Computed values

Compound & Symmetry & System & Theory & Remark & Volume [Å³/atom] & measured \\
\hline
Mg$_{5}$TeSe$_{4}$ & No. 71 & - & vdW-DF-cx & - & 22.1 & - \\
HfW$_{4}$Si$_{3}$C$_{8}$ & No. 156 & +1.5% biaxial strain in the (0001) plane & SevenNet-0 (machine-learned potential) & doubtful: it relaxed to a cell whose proportions differ from the given one's by over 8% & 11.4 & - \\
Ga$_{2}$AlIn$_{2}$As$_{5}$ & No. 160 & - & r2SCAN & - & 25.0 & - \\
3R-WSe2 & R3m & - & r2SCAN+rVV10 & - & 20.7 & WSe2 (P63/mmc): volume = 20.15 Å³/atom (diffraction) \\
InGa$_{2}$AlP$_{4}$ & No. 111 & +1% biaxial strain in the (001) plane & PBEsol & - & 21.6 & - \\
HoSb$_{2}$O$_{4}$Cl & No. 123 & - & MACE-MPA-0 (machine-learned potential) & - & 15.5 & - \\
Ca$_{5}$Se$_{4}$S & No. 71 & - & r2SCAN & - & 25.5 & - \\
LaPdMgGa$_{2}$ & No. 22 & - & SevenNet-l3i5 (machine-learned potential) & - & 21.0 & - \\